Computed values

r2SCAN meta-GGA gives Sn<sub>2</sub>AuMg<sub>4</sub> [Cmmm] an electronic density of states N(E<sub>F</sub>) with SO coupling of 0.36 per eV per atom. r2SCAN+SOC predicts that AlFe<sub>3</sub> [P2/m] has an anisotropy constant K of 0.20 MJ/m³, a magnetic anisotropy energy (MAE) of 0.021 meV per magnetic atom, a μ₀H_K of 0.29 T, a magnetic hardness parameter κ of 0.28, a BH_max limit of 342 kJ/m³ and a total spin magnetisation (μ₀M_spin) of 1.79 T. In experiments on AlFe3 (Fm-3m), the saturation magnetisation is 1.4 T. In experiments on AlFe3 (phase not stated), the magnetic anisotropy constant is 0.004 MJ/m³ (quenched, disordered, 13.9 wt% Al). r2SCAN+rVV10 predicts that CdI2-type SiS<sub>2</sub> (300 K) has an upper cut-off frequency enclosing 50% of the integrated spectral thermal conductivity κ(ω) for 100 nm grains of 158 1/cm and an upper cut-off frequency enclosing 90% of the integrated spectral thermal conductivity κ(ω) for 100 nm grains of 301 1/cm. r2SCAN+U predicts that PuRbGe<sub>2</sub>Cl<sub>8</sub> [P-1] has a ΔE<sub>hull</sub> of 67 meV per atom and a density of 3.23 g/cm^3. HSE06+SOC gives electron transport in TaPbF<sub>7</sub> [P2<sub>1</sub>/m] a maximum power factor divided by relaxation time at room temperature of 6.6 ×10¹⁰ W/(m K² s), a maximum power factor divided by relaxation time at 600 K of 13 ×10¹⁰ W/(m K² s) and a maximum power factor divided by relaxation time at 900 K of 15 ×10¹⁰ W/(m K² s). r2SCAN meta-GGA predicts that α-ThSi<sub>2</sub> has a formation enthalpy of -0.6 eV per atom. In the lab, ThSi2 (I41/amd) shows a formation enthalpy of -0.607 eV/atom (Cc (tetragonal, α), 298 K). r2SCAN+rVV10 with HSE06 band edges predicts that F incorporated on the Se sublattice (F<sub>Se</sub>) in ZnCd<sub>2</sub>Se<sub>3</sub> [Imm2] (Wyckoff 2b, (x, y, z) = (0, 0.5, 0.72)) (remark: further charges may be stable) has a (+1/-1) defect level above the top of the valence band of 1.66 eV and a (+1/-1) defect level below the bottom of the conduction band of 0.05 eV. r2SCAN meta-GGA gives GaMg<sub>5</sub>Sc<sub>6</sub> [Cmmm] (remark: metallic, and in good metals electrons carry most of the heat) a bulk-to-shear modulus ratio of 1.75, a P-wave velocity V<sub>P</sub> of 5.87 km s⁻¹, a shear sound velocity of 3.35 km s⁻¹, an average acoustic velocity of 3.72 km s⁻¹, a θ<sub>Debye</sub> of 393 K and a κ<sub>L</sub>,min of 0.88 W/(m·K). B1WC gives In<sub>2</sub>Sr<sub>2</sub>S<sub>5</sub> [Ima2] a calculated band-gap energy of 1.4 eV. r2SCAN meta-GGA predicts that GaCu<sub>2</sub>Ca [R-3m] has an elastic constant C<sub>11</sub> of 170 GPa, an elastic constant C<sub>12</sub> of 56.9 GPa, an elastic constant C<sub>13</sub> of 17.7 GPa, an elastic constant C<sub>33</sub> of 91.8 GPa, an elastic constant C<sub>44</sub> of 15.5 GPa and an elastic constant C<sub>14</sub> of 2.7 GPa. r2SCAN meta-GGA gives alpha-PtTi (+1% isotropic strain within the (100) plane) a V/N of 16 Å^3/atom. As measured, unstrained PtTi (Pm-3m) has a volume of 16.26 Å³/atom (diffraction). r2SCAN meta-GGA predicts that HgPd<sub>6</sub>Ti [P4/mmm] has a DOS(E<sub>F</sub>) of 0.70 per eV per atom. r2SCAN+rVV10 gives RbLiBeBr4 [P21/m] an electron effective mass along a direction 12° from [100] of 0.36 m_e and an effective electron mass m*<sub>e</sub> (⊥ to that direction) of 0.35 m_e. r2SCAN meta-GGA predicts that Nb<sub>2</sub>AsP [Imm2] has a CIELAB lightness L* of 75, an a* (CIELAB colour) of 1, a CIE b* of 3 and a CIELAB chroma C* of 4. r2SCAN+U predicts that Nb<sub>2</sub>FeMg<sub>2</sub>O<sub>8</sub> [C2/c] (remark: the magnetic order is undecided) has a maximum local moment m<sub>max</sub> of 3.43 μ_B, a saturation magnetic polarisation J<sub>s</sub> of 0.32 T and an E(lowest non-FM order) − E(FM) of 0.0 meV per magnetic atom. r2SCAN meta-GGA predicts that the (001) Rh<sub>5</sub>MnMg<sub>2</sub>B<sub>2</sub> surface [P4/mbm] (terminated by Mn (out of Mg<sub>2</sub>MnB<sub>2</sub>) over 5 Rh) has a work function of 4.2 eV.